Formula & Symmetry & System & Functional & Remark & Result & experimental value \\
\hline
rhombohedral MgSi$_2$ & No. 166 & - & PBEsol & - & resistivity at 300 K 26.5 μΩ cm & - \\
orthorhombic SnLi$_2$TeO$_6$ & No. 34 & - & r2SCAN & - & density-of-states mass of the electrons 0.46 mₑ; density-of-states mass of the holes 3.78 mₑ; electrons' least distance to the next band, among the states near their edge 1.59 eV; electron mass in the lightest direction 0.40 mₑ; electron mass in the heaviest direction 0.59 mₑ; distance from the electrons' edge to the other spin's 0.00 eV & - \\
Zn2P2S6 & P-1 & - & r2SCAN+rVV10 & - & mean Bader charge (Zn) 0.97 e; mean Bader charge (P) 1.35 e; mean Bader charge (S) -0.77 e & - \\
AgGaP2S6 & C2 & - & r2SCAN+rVV10 & - & nearest neighbours (P–S) 2.03 Å; nearest neighbours (Ga–S) 2.50 Å; nearest neighbours (Ag–S) 2.73 Å & - \\
monoclinic MnVSi$_4$ & No. 12 & - & r2SCAN & - & reflectance (450 nm) 47 %; reflectance (550 nm) 46 %; reflectance (633 nm) 44 %; reflectance (650 nm) 43 % & - \\
calcite-type MgCO$_3$ & - & substitutional thulium impurity at the magnesium site, in the growth that favours it most & r2SCAN with HSE06 band edges & - & formation energy with Fermi level at valence band top (charge +1) -2.63 eV; formation energy with Fermi level at valence band top (charge 0) 3.09 eV; formation energy with Fermi level at valence band top (charge -1) 9.06 eV & - \\
monoclinic SiO$_2$ & No. 9 & - & LDA & doubtful: it includes the strain energy of another functional's geometry & formation energy -3.03 eV per atom & formation enthalpy -907.4 kJ/mol (298.15 K, assessed thermochemical data) \\
monoclinic YCa$_2$KBr$_8$ & No. 10 & - & r2SCAN+rVV10 & - & volume 33.6 Å³ per atom & - \\